Simulation summary

Formula; Space group; Case; Theory; Remark; Result; expt.
Ti3SiC; Pnma; -; r2SCAN; metallic, and in good metals electrons carry most of the heat; "B/G 1.42; longitudinal sound velocity v_L 8.49 km s⁻¹; transverse elastic wave velocity v_t 5.12 km s⁻¹; average speed of sound 5.66 km s⁻¹; Debye temperature 709 K; theoretical minimum κ_L 1.8 W/mK"; -
CrTeSe; P21/m; -; r2SCAN+rVV10; -; calculated band gap 0.00 eV; -
Y-Rh-In-Sn compound Y3RhIn3Sn2; P-62m; -; r2SCAN; -; "wavelength of the reflectance dip 440 nm; reflectivity at the bottom of the spectral dip 47 %"; -
LiMn2Hg; Fm-3m; double counting: fixed, bands: r2scan, kelvin: 600; r2SCAN+DMFT at 600 K with a fixed double counting; -; "proportion of states on the magnetic ions at the poorer edge of the DMFT band gap, defined as 0 if the gap is absent or set by a broad band 0.00 %; mean persistent Mn moment (DMFT) 3.68 μB"; -
CsGdZnTe3; Cmcm; on the r2SCAN+rVV10 structure; HSE06; -; calculated band gap 2.11 eV; optical gap 2.13 eV (at an unstated temperature, by optical absorption, on a single crystal)
Ga2AlAsTe3; Cm; -; r2SCAN + SOC; The undoped crystal's own electrons and holes change the coefficient by 10 μV/K or more up to 10¹⁹ per cm³ at 600 K and up to 10¹⁹ at 900 K, and the second set's often at heavier doping and lower temperature too. Those values, of which some even have their sign reversed, hang on the gap, and on giving electrons and holes the same relaxation time. r2SCAN usually makes a gap too narrow. HSE06 gives these bands a gap of 0.75 eV; "electrical conductivity per relaxation time σ/τ of the undoped material at 300 K 0.00061 ×10¹⁸ per Ω m s; electrical conductivity per relaxation time σ/τ of the undoped material at 600 K 0.12 ×10¹⁸ per Ω m s; electrical conductivity per relaxation time σ/τ of the undoped material at 900 K 0.89 ×10¹⁸ per Ω m s"; -
Li-Au compound Li3Au13; Im-3m; -; isotropic Eliashberg theory in r2SCAN; -; isotropic Migdal–Eliashberg critical temperature 0.0 K; -
Ag4GeSb3Te8; R-3m; -; r2SCAN+rVV10; -; D(E_F) with spin-orbit interaction 0.27 per eV per atom; -
Cs3W2OCl10; I4/mmm; -; r2SCAN+U+rVV10; -; "electric field gradient (EFG) V_zz at tungsten nuclei 14.5 ×10²¹ V/m²; asymmetry parameter of the electric field gradient at W 0.59; electric field gradient (EFG) V_zz at oxygen nuclei -2.47 ×10²¹ V/m²; asymmetry parameter of the electric field gradient at O 0.05; magnitude of the O quadrupole coupling constant 1.53 MHz; maximum oxygen nuclear quadrupole resonance (NQR) frequency 0.459 MHz"; -
radium americium niobium oxide Ra2AmNbO6; Fm-3m; -; r2SCAN; -; net magnetization 0.60 μB/atom; -
V-Pd-Au compound V2Pd6Au; C2/m; -; r2SCAN; -; "d(log moment)/d(log volume) 1.70; bulk modulus 172 GPa"; -
MgTlO6Br; P-31c; -; r2SCAN; -; volume 11.5 Å^3/atom; -
Cu2HgSiS4; I-42m; 300 K; r2SCAN; -; "median free path ℓ of the phonons that carry heat 40 nm; median speed of heat-carrying phonons 1.7 km s⁻¹; median lifetime of heat-carrying phonons 19 ps"; -
NiGe2P3; Imm2; -; r2SCAN; -; ρ × λ (worst axis) 39.7 ×10⁻¹⁶ Ω m²; -
Cs4AcPa3O12; Im-3m; -; r2SCAN; -; ΔE_f -3.00 eV/atom; -
calcium ruthenium gallium germanide Ca3RuGa3Ge2; P-62m; -; r2SCAN; -; "plasma frequency 3.44 eV; root-mean-square Fermi velocity 3.85 ×10⁵ m/s; resistivity–mean free path product (ρλ) 18.3 ×10⁻¹⁶ Ω m²; lowest plasma frequency ω_p 2.65 eV; ω_p,max 3.77 eV; resistivity–mean free path product along the best axis 15.7 ×10⁻¹⁶ Ω m²"; -